First-principles data

## Zn3Ge (I4/mmm), (100) surface, 4.0 Å film
PBE results
work function Φ: 4.30 eV

## As2Be4Rb2Si (P2/m)
r2SCAN+rVV10 results
calculated density: 2.84 g/cm^3
decomposition energy ΔEd (compound minus competing phases): 169 meV per atom
cohesive energy of the solid: 3.33 eV atom⁻¹

## PbCu2O2 (C2/c)
HSE06 results
theoretical minimum vertical gap between the valence and conduction bands: 1.72 eV
observed: band gap = 1.7 eV (powder, optical measurement)

## KO3P (Pnma)
HSE06 results
theoretical minimum vertical gap between the valence and conduction bands: 6.80 eV

## K5Br7 (C2/m)
r2SCAN+rVV10 results
cell volume per atom: 35.6 Å³/atom

## LaMg2Pd (Cmcm), (112) surface
r2SCAN+rVV10 results
E_surf: 1.10 J m-2

## FeO2Rb (Ima2)
r2SCAN+U results
cell volume per atom: 17.1 Å³/atom
observed: FeO2Rb (Pbca): volume = 16.86 Å³/atom (298 K, diffraction)

## Co3Ni3Pt2 (R-3m), double counting: fixed, kelvin: 600
PBEsol+DMFT at 600 K with a fixed double counting, paramagnetic results
DMFT gap in the paramagnetic phase: 0.0 eV
m*/m_band (DMFT): 2.4
DMFT Sommerfeld coefficient per mole of formula units: 139.4 mJ/(mol K²)
largest long-lived local moment of the paramagnet along a single axis from dynamical mean-field theory: 1.1 μ_B
largest equal-time local moment ⟨m_z²⟩^(1/2) from dynamical mean-field theory (DMFT): 1.75 μ_B

## AlNaSSe (Pna21), temperature: 300
Boltzmann equation in r2SCAN results
r²SCAN-calculated mean κph at 300 K: 1.99 W/(m K)
300 K lattice thermal conductivity (LTC) in the lowest-κ direction from r2SCAN Boltzmann transport calculations: 1.74 W/(m K)
lattice thermal conductivity anisotropy ratio κ_max/κ_min at 300 K (BTE, r2SCAN): 1.42
mean fractional phonon linewidth at T = 300 K from r²SCAN Boltzmann transport calculations: 3.8 %
wave-like tunneling fraction of the lattice thermal conductivity at 300 K from the Boltzmann transport equation with r2SCAN: 11 %

## B2InP3 (I-4m2)
PET-OMAD-S (machine-learned potential) results
cell volume per atom: 15.3 Å³/atom

## Mn2O9Sr5 (Imm2)
r2SCAN+U results
largest atomic magnetic moment: 2.54 μ_B
saturation magnetization: 0.00 T
ferromagnetic stabilization energy relative to the lowest competing magnetic order: -10 meV per magnetic atom

## BaNa10O16P4 (P-421c)
PET-MAD, harmonic, on a structure that the potential relaxed and DFT didn't results
lowest Γ-point optical phonon frequency from a machine-learned potential (negative if imaginary): -24 cm⁻¹
highest zone-centre mode wavenumber from an ML force field neglecting LO/TO splitting: 1075 cm⁻¹
phonon ω_min over cell-doubling q (ML potential, < 0 if imaginary): -19 cm⁻¹
most negative phonon frequency (MLIP, 0 if no imaginary modes): -24 cm⁻¹
highest phonon wavenumber calculated with a machine-learning force field: 1096 cm⁻¹